Calculations on the point defect Ru$_{\mathrm{In}}$ in melt-quenched amorphous InGaZnO$_{4}$ (mean of the individual site values) with r2SCAN meta-GGA (remark: the same calculation in HSE06 failed its lab check; a learned potential made the glass) yield a (3+/2+) defect level above the top of the valence band of -0.36 eV, a (2+/+) defect level above the top of the valence band of 0.76 eV, a (+/0) defect level above the top of the valence band of 1.62 eV and a (0/-) defect level above the top of the valence band of 2.71 eV. With PET-MAD-S 1.6 (machine-learned potential), we obtain for trigonal ordered In$_{1.5}$Ga$_{0.5}$NAs (space group P3m1, #156) a C$_{44}$ of 34.11 GPa, a Poisson's ratio from the Hill-averaged bulk and shear moduli of 0.303, a H$_{V}$ (empirical estimate) of 5.927 GPa, a polycrystalline P-wave velocity of 4.769 km/s, a polycrystalline transverse sound velocity of 2.534 km/s and a θ$_{D}$ from elastic constants of 310.0 K. Calculations on orthorhombic Sr$_{2}$Cu$_{5}$Al$_{5}$ intermetallic (space group Pmmm, #47) with r2SCAN meta-GGA yield a Drude plasma energy ħΩ_p of 5.06 eV, an rms electron group velocity at E$_{F}$ of 6.54 ×10⁵ m/s, a ρ$_{0}$ × λ of 13.6 ×10⁻¹⁶ Ω m², a lowest Drude plasma frequency of 4.57 eV, a maximum plasma energy ħω_p of 5.73 eV and a product of resistivity and electron mean free path along the most favourable axis of 11.3 ×10⁻¹⁶ Ω m². Calculations on CsCl-type ThTe(111) deposited on hexagonal MoS$_{2}$(0001) with r2SCAN+rVV10 with HSE06 band edges (remark: this method failed a lab check: a barrier's change between two metals on one substrate) yield an electron Schottky barrier of 0.433 eV and a hole Schottky barrier of 1.01 eV. With r2SCAN+rVV10, we obtain for triclinic C$_{12}$H$_{10}$Cl$_{2}$CsN$_{2}$O$_{4}$ (space group P-1, #2) a ΔE$_{hull}$ of 339 meV atom⁻¹, a cohesion energy of 4.87 eV per atom and a density of 2.03 g/cm^3. Calculations on tetragonal LiGdOS (space group P4/nmm, #129) with r2SCAN meta-GGA yield a lithium electric field gradient (V$_{zz}$) of -0.036 ×10²¹ V/m², an electric field gradient asymmetry η at the lithium nucleus of 0.00, an absolute value of eQV_zz/h at the lithium nucleus of 0.035 MHz, a highest pure quadrupole resonance frequency of lithium of 0.017 MHz, a gadolinium electric field gradient (V$_{zz}$) of 14.0 ×10²¹ V/m² and an electric field gradient asymmetry η at the gadolinium nucleus of 0.00. Calculations on cubic TiZn$_{6}$Rh intermetallic (space group Fm-3m, #225) with DFT (PBEsol) yield a formation energy per atom of -0.2 eV per atom. With DFT (PBEsol), we obtain for rhombohedral calcium nitride (Ca$_{2}$N) (space group R-3m, #166) a phonon-limited electrical resistivity at 300 K in the lowest-resistivity direction of 7.61 μΩ-cm, a maximum-to-minimum directional resistivity ratio of 15.94, a phonon contribution to the electrical resistivity at 77 K (Ziman formula) of 1.01 μΩ-cm, a temperature coefficient of resistivity (TCR) due to electron-phonon scattering at 300 K of 0.409 % per K, a Drude transport lifetime τ$_{tr}$ at T = 300 K of 61.2 fs and a ħω_p (PBEsol) of 2.69 eV. Experimentally, Ca2N (R-3m) has a plasma energy of 2.78 eV (Drude-Lorentz fit to reflectivity). Calculations on tetragonal calcium magnesium palladium silicide (Ca$_{2}$MgPd$_{4}$Si$_{3}$) (space group P-4m2, #115) with r2SCAN meta-GGA yield an abs. cross section per particle volume (small sphere in water, 400–700 nm) of 34 μm²/μm³ and an abs. cross section per particle volume (small sphere in water, 700–1350 nm) of 5.4 μm²/μm³. With r2SCAN+rVV10, we obtain for amorphous Hf79Si21 oxynitride with 14% N (remark: a learned potential made the glass) a density of 8.218 g/cm^3, a modulus of elasticity of 139.908 GPa, a mean coordination of the cations of 5.745, a mean bond length ⟨d⟩ of 2.045 angstrom and an energy of formation from the elements of -3.257 eV per atom. With r2SCAN meta-GGA, we obtain for the (001) surface of RbSO2F (space group P21/m) (ending in F over S, from the bulk band edges) a surface ionisation energy of 6.5 eV. Calculations on electrons as charge carriers in rhombohedral ordered Sn$_{0.5}$Ge$_{0.5}$Te (space group R3m, #160) with HSE06 + SOC yield a largest ratio of power factor to scattering time at 300 K with a thermopower of at least 100 μV/K in magnitude of 21 ×10¹⁰ W/(m K² s). With r2SCAN+rVV10, we obtain for monolayer GaTe contacted by Al(100) a rigid work of separation of 0.296 J m-2, an interlayer spacing at the contact of 3.513 angstrom, a contact work function of 4.401 eV and a sheet-induced vacuum level shift of -0.116 eV. With DFT (PBEsol), we obtain for rhombohedral strontium silver fluoride (SrAg$_{6}$F$_{8}$) (space group R-3, #148) (ε_[1-100] = -1.5%, uniaxial) (remark: doubtful) a static relative permittivity of 12. Calculations on orthorhombic BaH$_{2}$P$_{2}$O$_{6}$·2H$_{2}$O (space group C222$_{1}$, #20) with r2SCAN meta-GGA yield an a-axis hole mass m$_{h}$,a of 0.99 mₑ and an effective hole mass parallel to b of 41 mₑ. With r2SCAN meta-GGA, we obtain for orthorhombic Y$_{3}$Pt$_{3}$Al intermetallic (space group Cmcm, #63) a 4d orbital population per Y atom (occupied states) of 2.0, a DOS-weighted average of E − E$_{F}$ over occupied Y 4d states of -2.64 eV, a 5d orbital population per Pt atom (occupied states) of 9.0, a DOS-weighted average of E − E$_{F}$ over occupied Pt 5d states of -3.79 eV, a 3p orbital population per Al atom (occupied states) of 2.3 and a DOS-weighted average of E − E$_{F}$ over occupied Al 3p states of -3.33 eV.